Calculated properties

compound & symmetry & system & method & remark & result & experiment \\
\hline
I4/mmm TiAl3(112) on R3c LiNbO3(11-20) & - & - & r2SCAN+rVV10 & this method failed a lab check: work of separation & work of separation 1.68 J/m² & - \\
Ti$_5$Sn$_3$ & P6$_3$/mcm & - & r2SCAN+rVV10 & - & volume 18.8 Å³ per atom & volume 19.13 Å³/atom (diffraction) \\
K$_2$SrCl$_4$ & Pbam & - & r2SCAN+rVV10 & - & calculated band gap 5.73 eV & - \\
Cu$_2$ZrTe$_3$ & C2/m & at 8 GPa & MACE-MPA-0 (machine-learned potential) & - & lowest optical phonon at the zone centre (negative if imaginary) 41.48 cm⁻¹ & - \\